Simulation summary

* 3.65 Å phase (MgSi(OH)<sub>6</sub>) (P2<sub>1</sub>): DFT (r2SCAN) magnetic moment 0.00 μ_B/atom
* CuTaMoS<sub>4</sub> (Pmma): DFT (PBE) density 6.58 g/cc, signed distance to the hull of all other phases (positive above) 68 meV per atom, cohesive energy 5.11 eV per atom
* KAgO2 (Cmcm): r²SCAN+rVV10 density 4.16 g/cc, signed distance to the hull of all other phases (positive above) 27 meV per atom, cohesive energy 3.24 eV per atom
* Au<sub>2</sub>TiAl (Fm-3m): DFT (r2SCAN) V/N 16.5 Å³ per atom
* CsCd<sub>4</sub>P<sub>3</sub> (P4/mmm), temperature: 300: DFT (r2SCAN) lattice thermal conductivity anisotropy ratio κ<sub>max</sub>/κ<sub>min</sub> at 300 K (BTE, r2SCAN) 3.08, Wigner coherence term as a fraction of the total lattice thermal conductivity at 300 K (r2SCAN, Boltzmann transport) 11 %, four-phonon scattering fraction for heat-carrying modes at 300 K from the Boltzmann transport equation with r2SCAN 19 %
* Mn<sub>2</sub>Si<sub>3</sub> (P-4c2): DFT (r2SCAN) density 5.16 g/cc, cohesive energy 4.22 eV per atom, total density of states (TDOS) at E<sub>F</sub> 0.14 per eV per atom
* α-lead tin fluoride (P4/nmm): r²SCAN+rVV10 V/N 15.6 Å³ per atom
* cubic sodium tantalate: DFT (r2SCAN) magnetic moment 0.00 μ_B/atom
* Co2SiO4 (I-42d): r²SCAN+U V/N 11.5 Å³ per atom; vs lab value: Co2SiO4 (Pnma): volume 10.51 Å³/atom (55 K, diffraction)
* KC2O3F3 (Cm), element: O: r²SCAN, with a core hole mean O 1s core-level binding energy from core-hole calculations 531.31 eV, maximum O 1s BE difference between sites 2.98 eV
* LiPd (P-6m2): DFT (r2SCAN) line resistivity at 8 nm linewidth and 300 K (square cross-section, r2SCAN) 7.8 micro-ohm cm
* silicon in the (001) face of germanium at −3 percent strain with the antimony chemical potential set to Δμ = −0.45 eV: LDA γ 0.870 J/m^2, averaged surface stress 0.00273 N/m, distance in chemical potential to a phase boundary 0.19 eV, energy change on segregation 0.0532 eV
* Li<sub>2</sub>OsPt (P-6m2): DFT (r2SCAN) density 12.22 g/cc, signed distance to the hull of all other phases (positive above) 205 meV per atom, cohesive energy 4.45 eV per atom, total density of states (TDOS) at E<sub>F</sub> 0.44 per eV per atom
* rutile SnO2 (P42/mnm), at 1.5 GPa: vdW-DF-cx effective mass of electrons 0.13 m₀; vs lab value: SnO2 (P42/mnm) at ambient pressure: electron mass 0.3 m_e (density-of-states)
* lead iodide (P4<sub>2</sub>/nmc): rev-vdW-DF2 formation energy per atom -0.53 eV per atom; vs lab value: PbI2 (P-3m1): formation enthalpy -0.60624 eV/atom (298 K)
* Li<sub>2</sub>PrBr<sub>3</sub> (R3m): PBEsol, at 300 K with vibrations finite-temperature volume V at 300 K (DFT-PBEsol, vibrations included) 22.78 Å³ per atom
* Mo2TcAlSi5 (I4mm): DFT (r2SCAN) density 6.31 g/cc, signed distance to the hull of all other phases (positive above) 15 meV per atom, cohesive energy 5.46 eV per atom, total density of states (TDOS) at E<sub>F</sub> 0.07 per eV per atom
* ordered Na<sub>0.5</sub>Li<sub>1.5</sub>S (P4/nmm): r²SCAN+rVV10 formation energy per atom -1.46 eV per atom
* thallium indium disulfide (Fd-3m): r²SCAN+rVV10 formation energy per atom -0.64 eV per atom
* AcPd<sub>2</sub>Ge<sub>2</sub> (I4/mmm): DFT (r2SCAN) density 9.47 g/cc, signed distance to the hull of all other phases (positive above) -40 meV per atom, cohesive energy 4.74 eV per atom, total density of states (TDOS) at E<sub>F</sub> 0.52 per eV per atom
* Mg<sub>2</sub>Ir<sub>3</sub>Zn (P6<sub>3</sub>/mmc): DFT (r2SCAN) formation energy per atom -0.28 eV per atom
* ordered Sr<sub>0.25</sub>Ca<sub>0.75</sub>O (Pm-3m): PET-OMAD-S (machine-learned potential) Voigt–Reuss–Hill shear modulus 71.30 GPa, Young's modulus (Voigt–Reuss–Hill average) 174.5 GPa, ω<sub>max</sub>(Γ) of the simulation cell 392.8 cm^-1, ΔE<sub>mix</sub> vs. Fm-3m SrO and Fm-3m CaO 40.29 meV per atom, isotropic Poisson ratio (VRH) 0.223, longitudinal sound velocity v<sub>l</sub> (polycrystalline) 7.159 km/s
* potassium hexafluoroarsenate (P6<sub>3</sub>mc): DFT (PBE) density 1.74 g/cc, signed distance to the hull of all other phases (positive above) 24 meV per atom, cohesive energy 3.74 eV per atom
* vanadium monoxide (R3m): r²SCAN+U maximum local moment m<sub>max</sub> 2.18 μB, magnetisation μ<sub>0M</sub> 0.00 T, energy advantage of parallel spin alignment over the best alternative arrangement -302 meV per magnetic atom
* ordered Mg<sub>0.5</sub>Cd<sub>0.5</sub>S (P-4m2), under biaxial strain of +2% in the (001) plane: PBEsol+D3 strain-induced change in total energy 2.407 meV per atom, mean biaxial stress (tension positive) 0.824 GPa
* NbWRhAl (P4mm): DFT (PBEsol) formation energy per atom -0.26 eV per atom
* Hf<sub>2</sub>N<sub>2</sub>Se (P6<sub>3</sub>/mmc): hybrid DFT (HSE06) computed min. direct gap 2.83 eV, density 10.34 g/cc, signed distance to the hull of all other phases (positive above) -115 meV per atom
* Li<sub>2</sub>CP<sub>2</sub> (I4/mmm): PET-OMat-S (machine-learned potential) V/N 24.2 Å³ per atom
* Na3CuFe2O6 (C2/m): r²SCAN+U (remark: the magnetic order is undecided) maximum local moment m<sub>max</sub> 3.86 μB, magnetisation μ<sub>0M</sub> 0.00 T, magnitude of the spin polarization at the Fermi level 0.0 %, energy advantage of parallel spin alignment over the best alternative arrangement -1 meV per magnetic atom
* CsHgAlF6 (Imma): DFT (r2SCAN) density 5.47 g/cc, signed distance to the hull of all other phases (positive above) -14 meV per atom, cohesive energy 4.10 eV per atom
* Mg3Zn5B (P-62m): DFT (PBEsol) formation energy per atom 0.07 eV per atom
* chalcopyrite lithium aluminum telluride: DFT (r2SCAN) density 3.98 g/cc, signed distance to the hull of all other phases (positive above) -57 meV per atom, cohesive energy 3.28 eV per atom